Simulation summary

With HSE06 hybrid DFT, we obtain for Y2MgNiO6 (space group P21/c) a calculated bandgap energy of 3.00 eV.
When Ba4Fe3S6F4 (Pnma) is measured, the volume is 21.15 Å³/atom (293 K, diffraction). With r2SCAN meta-GGA, we obtain for Ba4Fe3S6F4 (space group Pnma) a volume of 21.2 Å³ per atom.
With HSE06 hybrid DFT, we obtain for RbCuRhCl6 (space group No. 5) a calculated smallest direct band-gap energy Eg,dir of 2.41 eV.
With PET-OMat-S (machine-learned potential), we obtain for VFe2Pd6 (space group No. 69) (-1% uniaxial strain along [001]) a ΔE vs. the undeformed cell of 0.492 meV/atom and a uniaxial stress (tension positive) of -1.089 GPa.